At the r²SCAN+U level, 6H-CsMnF3 shows a bulk modulus K of 56 GPa.
At the DFT (r2SCAN) level, Ti2Co2Sn (R-3m) shows a Fermi-level DOS projected onto Ti 3d orbitals (per eV per Ti atom) of 0.83, a Fermi-level DOS projected onto Co 3d orbitals (per eV per Co atom) of 0.53, a Fermi-level DOS projected onto Sn 5s orbitals (per eV per Sn atom) of 0.012 and a Fermi-level DOS projected onto Sn 5p orbitals (per eV per Sn atom) of 0.065.
At the hybrid DFT (HSE06) level, zircon-type ScAsO4 shows a computed E_gap of 6.0 eV.
At the r²SCAN-L level, Ti6Cr7 (R-3m) (remark: doubtful: it includes the strain energy of another functional's geometry) shows a formation energy of 0.0 eV atom⁻¹.
According to r²SCAN+rVV10, Ba3OS2 (C2/c) has a m*_h,b of 3.4 m0, a hole effective mass at 8° from the c* axis of 4.5 m0 and a hole effective mass at 8° from the a axis of 6.8 m0.
According to DFT (r2SCAN), YFe6Si6 (P6/mmm) has a maximum ρλ over the transport axes of 40.8 ×10⁻¹⁶ Ω m².
According to hybrid DFT (HSE06), V(Ag) in Ag2PO3F (C2/c) (4a site at (0, 0, 0)) (remark: further charges may be stable) has a charge-state transition level (1-/0) referenced to the VBM of 0.63 eV and a charge-state transition level (1-/0) under the CBM of 2.04 eV.
According to DFT (r2SCAN), Y8NiSn2 (C2/m) has a bare intraband plasma frequency ħω_p of 1.67 eV, a lowest principal unscreened plasma frequency of 1.44 eV, a lowest plasmon frequency of 12.90 eV, a Q_LSP (−ε′/ε″) at 633 nm of 0.01, a total solar absorptance of an opaque surface of 47 % and a luminous transmittance of a 10 nm thick film of 32 %.
According to DFT (r2SCAN), Ti6VRh5 (Cmmm) has an average Bader volume of Ti of 9.9 Å³, an average Bader volume of V of 14.1 Å³ and an average Bader volume of Rh of 20.4 Å³.
According to DFT (r2SCAN), a (110)-oriented B20 CoSi surface (P2_13) (Si-terminated, with CoSi beneath) has a vertical relaxation of surface silicon (negative towards the centre of the slab) of -0.05 Å.
According to r²SCAN+rVV10, C16H16N4O4 (P-1) has a per-atom electron population of the occupied C(2p) states of 2.6, a C 2p-band center vs. VBM (occupied states) of -4.60 eV, a per-atom electron population of the occupied H(1s) states of 0.6, a H 1s-band center vs. VBM (occupied states) of -6.30 eV, a per-atom electron population of the occupied O(2p) states of 4.7 and an O 2p-band center vs. VBM (occupied states) of -2.34 eV.
At the r²SCAN+rVV10 level, C2/m Ni3Sn4(001) on C2/c Li3TaO4(001) shows a minimum atom–atom distance between film and substrate of 2.07 Å and a potential step due to the interface dipole of 0.96 eV.
According to r²SCAN+rVV10 with HSE06 band edges, I41/amd Mo2N(001) on P42/mnm FeGa3(001) (remark: this method failed a lab check: a barrier's change between two metals on one substrate) has an n-type Schottky barrier height of 0.18 eV and a p-type Schottky barrier height of 0.74 eV.
At the DFT-PBEsol level, CaZrO3 (R3c) (remark: without LO-TO splitting) shows a top zone-centre optical mode of 761 cm⁻¹.
According to hybrid DFT (HSE06), Ru3Si (Fm-3m) has a cell volume per atom of 14 Å^3/atom.
When HgTe (F-43m) is measured, the band gap is 0 eV (a semimetal, at an unstated temperature). At the PBE+D3 level, HgTe (F-43m) shows a computed E_gap of 0.0 eV.